DFT results

## CaIrPtGa2 [P4/nmm]
r2SCAN meta-GGA results
Ir–Ga nearest-neighbor distance: 2.47 Å
Pt–Ga nearest-neighbor distance: 2.49 Å
Ca–Ir nearest-neighbor distance: 3.18 Å

## In2GaCrCl6 [R-3]
r2SCAN+U+rVV10 shifted to the HSE06 gap results
computed blueshift of the absorption onset from the bandgap: 0.31 eV
threshold energy for direct absorption of 10 per micrometer: 3.04 eV
optical absorption coefficient for vertical transitions at a wavelength of 589 nm: 0.00 per μm
theoretical maximum power conversion efficiency of a 0.5 μm thick solar cell from direct absorption: 7.0 %

## AgZn2AlTe4 [I-42m]
r2SCAN meta-GGA results
ordinary refractive index: 2.798
n (E ∥ c): 2.792

## Ba4Cu [Pm-3m]
DFT (PBEsol) results
D(E) averaged from about 0.2 eV below to about 0.2 eV above E_F: 1.181 states/eV per atom
VRH shear modulus G: 7.58 GPa
Hill Young's modulus E_H: 19.09 GPa
C11: 23.20 GPa
C12: 8.20 GPa
C44: 7.63 GPa

## Mg2Pd3Si [Cmmm]
r2SCAN meta-GGA results
electronic DOS at the Fermi energy: 0.34 per eV per atom

## HfO2 [Pca21], Ti on Hf's site next to a vacancy of Hf
HSE06 hybrid DFT results
remark: Ti_Hf–v_Hf(-5) may not be converged; Ti_Hf–v_Hf can rearrange into a lower defect
net spin moment at charge -5: 1 μB

## CaIn2SnO6 [R3], at p = 9 GPa
HSE06 hybrid DFT results
remark: without LO-TO splitting
highest Γ-point phonon frequency: 673 cm^-1

## FeSi-type RuSi, uniaxial [001] strain of +1.5%
HISS results
computed energy band gap: 0.90 eV
measured: unstrained RuSi (P213): band gap = 0.31 eV (activated resistivity)

## Tl2AsOF5 [I4mm]
r2SCAN+rVV10 shifted to the HSE06 gap results
long-wavelength index of refraction: 1.75
clamped-ion dielectric permittivity ε(∞): 3.07
589 nm refractive index: 1.79
Δn (long-wavelength limit): 0.029
birefringence Δn at 589 nm: 0.037
ν_d: 32

## Mg6GaAl2 [C2/c]
r2SCAN meta-GGA results
L*: 94
CIELAB red-green coordinate a*: 0.00
b* value: 0.00
C*_ab: 0.00

## Cu3AsP [R-3m]
r2SCAN+rVV10 results
density ρ: 6.80 g cm⁻³
cohesive energy: 3.81 eV atom⁻¹
electronic DOS g(E_F): 0.395 per eV per atom

## Ge4O3F9 [R3]
r2SCAN+rVV10 results
density ρ: 4.30 g cm⁻³
energy relative to competing phases: 153 meV per atom
cohesive energy: 4.26 eV atom⁻¹
electronic DOS g(E_F): 0.02 per eV per atom

## K2YbCuCl6 [Fm-3m]
r2SCAN+rVV10 results
interband part of Im ε(ω) at a photon energy of 0.5 eV: 3.2
interband part of Im ε(ω) at a photon energy of 0.75 eV: 0.25
interband part of Im ε(ω) at a photon energy of 1 eV: 0.02
interband part of Im ε(ω) at a photon energy of 1.25 eV: 0.12
interband part of Im ε(ω) at a photon energy of 1.5 eV: 0.07
interband part of Im ε(ω) at a photon energy of 2 eV: 0.00

## Hf3TeCl7 [Cm]
r2SCAN+rVV10 results
electron occupation of the 3p subshell per chlorine atom: 5.3
occupied Cl 3p band center relative to the valence band maximum: -5.00 eV

## NaAc2TaO6 [P21/c]
r2SCAN meta-GGA results
energy above the convex hull: 0.0 meV per atom
cohesive energy: 6.66 eV atom⁻¹
density ρ: 8.60 g cm⁻³
formation enthalpy with spin-orbit coupling: -3.340 eV atom⁻¹

## ScFe2B6 [Immm]
r2SCAN meta-GGA results
average QTAIM charge of Sc: 1.68 e
average QTAIM charge of Fe: 0.49 e
average QTAIM charge of B: -0.44 e

## C26H32Cl2N4NiO2 [P-1]
r2SCAN+rVV10 results
elastic tensor component C24: 3.8 GPa
elastic tensor component C25: 2.6 GPa
elastic tensor component C26: 0.5 GPa
elastic tensor component C34: 0.3 GPa
elastic tensor component C35: 4.4 GPa
elastic tensor component C36: -0.5 GPa

## AmMo2O7F [P2/c]
r2SCAN meta-GGA results
magnitude of the Am spin magnetic moment with spin-orbit coupling: 5.04 μB

## C30H8F10N4 [P-1]
r2SCAN+rVV10 results
electron effective mass m* along a direction tilted 4° from the reciprocal axis a*: 2.0 m0
b-axis electron effective mass: 5.1 m0

## wurtzite AlN [P63mc], Ca on Al's site next to interstitial H
HSE06 hybrid DFT results
binding energy of the complex (energy released on pairing) for Ca_Al^0 + H_i^1+ -> (Ca_Al-H_i)^1+: 1.10 eV
binding energy of the complex (energy released on pairing) for Ca_Al^1- + H_i^1+ -> (Ca_Al-H_i)^0: 1.63 eV
binding energy of the complex (energy released on pairing) for Ca_Al^1- + H_i^1- -> (Ca_Al-H_i)^2-: -0.25 eV

## BaPbHgO2Cl2 [Cm]
MACE-MPA-0+D3(BJ) (machine-learned potential) results
VRH shear modulus G: 14.52 GPa
Hill Young's modulus E_H: 38.40 GPa
Poisson's ratio (Voigt–Reuss–Hill average): 0.323
polycrystalline longitudinal elastic wave velocity v_l: 2.926 km/s
shear sound speed (polycrystalline): 1.498 km/s
Debye temperature (elastic): 173.8 K

## zinc-blende boron nitride (110) on rubidium hydride (110), coincidence cell 4
r2SCAN+rVV10 results
interface separation energy: 1.17 J m-2
closest atomic contact across the interface: 1.25 Å
interfacial dipole energy: 4.53 eV

## CsTiVBr6 [C2]
r2SCAN+U+rVV10 results
computed energy band gap: 1.32 eV

## AcB2O4I [P-1]
r2SCAN meta-GGA results
energy above the convex hull: 0.0 meV per atom
cohesive energy: 6.37 eV atom⁻¹
density ρ: 5.64 g cm⁻³
formation enthalpy with spin-orbit coupling: -2.803 eV atom⁻¹

## Sb_N at the Pt(001)/GaN(0001) interface, 0.71×10¹⁴/cm²
r2SCAN meta-GGA results
remark: a nearly equal site gives another shift; the reference site may not be converged; an idealized interface; this method failed its lab check on Si and Ge
segregation energy from bulk GaN: -4.87 eV

## Ba2In2O5 [Ima2], Mg on In's site, site 4b at 0.25 0.56 0.03
r2SCAN with HSE06 band edges results
remark: further charges may be stable
N_unpaired (q = 0): 1
N_unpaired (q = -1): 0.00

## (210)-oriented pyrite-type ZnS2 surface, half a plane of Zn termination above S, from the bulk band edges
r2SCAN meta-GGA results
CBM depth below vacuum: 3.72 eV

## Sc2Rh2Ga3Ge [Cm]
r2SCAN meta-GGA results
electronic DOS at the Fermi energy: 0.48 per eV per atom

## YZrZn2 [P4/mmm]
r2SCAN meta-GGA results
elastic tensor component C11: 165 GPa
elastic tensor component C12: 24.7 GPa
elastic tensor component C13: 68.0 GPa
elastic tensor component C33: 102 GPa
elastic tensor component C44: 55.8 GPa
elastic tensor component C66: 17.5 GPa

## AuCd4 [I4/mmm]
DFT (PBEsol) results
remark: doubtful: the cell is unstable against strain in DFT
C11: 51.88 GPa
C12: 89.01 GPa
C13: 63.88 GPa
C33: 79.06 GPa
C44: -18.40 GPa

## ordered Mg0.25Cd0.75Se [P21/m]
optPBE-vdW results
formation energy from the elements: -0.69 eV atom⁻¹

## Bi2O3 [P63mc]
r2SCAN shifted to the HSE06 gap results
long-wavelength index of refraction: 2.59
clamped-ion dielectric permittivity ε(∞): 6.73
589 nm refractive index: 2.77
Δn (long-wavelength limit): 0.015
birefringence Δn at 589 nm: 0.003
threshold energy for direct absorption of 1 per micrometer: 2.72 eV
measured: Bi2O3 (monoclinic, P21/c): refractive index = 2.45 (at 589 nm, only one index listed)